La2Ni2O5 (C2/c, No. 15) by r2SCAN+U -> density 6.89 g/cm³, energy above competing phases 92 meV/atom
Mg8Ga3Ge2 (Cmmm, No. 65) by r²SCAN -> interband ε2 (0.5 eV) 43, interband ε2 (0.75 eV) 21, interband ε2 (1 eV) 28, interband ε2 (1.25 eV) 27, interband ε2 (1.5 eV) 26, interband ε2 (2 eV) 29
FrNbCl6 (C2/c, No. 15) by r2SCAN+rVV10 -> calculated least direct gap 2.60 eV, calculated band gap with spin-orbit coupling 2.55 eV, calculated least direct gap with spin-orbit coupling 2.58 eV
cubic Laves phase LaRh2 by HSEsol -> magnetic moment 0.00 μB/atom
HfNi5 (Cmmm, No. 65), +3% biaxial strain in the (100) plane by GGA-PBEsol -> lowest optical phonon at the zone centre (negative if imaginary) 118.9 cm⁻¹
GeS2 (Ibam) by rev-vdW-DF2 -> volume 25.8 Å³/atom [measured: GeS2 (I-42d): volume = 22.88 Å³/atom (diffraction)]
Zr3Al4C6 (R-3m), at 600 K by r²SCAN -> median speed (heat carriers along the worst direction) 2.8 km/s, median lifetime (heat carriers along the worst direction) 7.5 ps
Na2LiGaF6 (P2_1/c, No. 14) by r²SCAN -> electron density of states mass 0.64 m_e, effective density of conduction states at 300 K 1.3e+19 per cm³, distance to the next conduction band 1.97 eV, hole mass 16 m_e, hole density of states mass 32 m_e, effective density of valence states at 300 K 4.6e+21 per cm³